{"compound": "LiU3O8", "space_group": "#38", "method": "r2SCAN+U", "electron mass (along b) [m_e]": 8.2, "electron mass (along c) [m_e]": 34, "electron mass (along a) [m_e]": 44}
{"compound": "InGa5As6", "space_group": "#157", "system": "+3% uniaxial strain along [11-20]", "method": "GFN1-xTB (tight binding)", "lowest optical phonon at the zone centre (negative if imaginary) [cm⁻¹]": 40.72}
{"compound": "YZr2Pt9", "space_group": "P4/mmm", "method": "r2SCAN meta-GGA", "mean Bader charge (Y) [e]": 1.80, "mean Bader charge (Zr) [e]": 1.96, "mean Bader charge (Pt) [e]": -0.64}
{"compound": "wurtzite HgTe", "method": "HSE06 hybrid DFT", "computed band gap [eV]": 0.00, "measured": "HgTe (F-43m): band gap 0 eV (a semimetal, at an unstated temperature)"}
{"compound": "HfMoSn2Se8", "space_group": "#12", "system": "free-standing 2D crystal, 1 layer", "method": "GGA-PBEsol", "remark": "not the ground state; doubtful: it includes the strain energy of another functional's geometry", "energy of formation [eV/atom]": -0.46}
{"compound": "YMgZn4", "space_group": "#191", "method": "r2SCAN meta-GGA", "absorption of a small sphere in water (400 to 700 nm) [μm²/μm³]": 18, "absorption of a small sphere in water (700 to 1350 nm) [μm²/μm³]": 4.2}
{"compound": "Si2BP", "space_group": "#122", "method": "HSE06 + spin-orbit coupling", "undoped conductivity over relaxation time (a, 600 K) [×10¹⁸ per Ω m s]": 0.0011, "undoped conductivity over relaxation time (a, 900 K) [×10¹⁸ per Ω m s]": 0.045, "undoped conductivity over relaxation time (c, 600 K) [×10¹⁸ per Ω m s]": 0.00050, "undoped conductivity over relaxation time (c, 900 K) [×10¹⁸ per Ω m s]": 0.022}
{"compound": "YCo2BGe", "space_group": "#107", "method": "GGA-PBEsol", "energy of formation [eV/atom]": -0.61}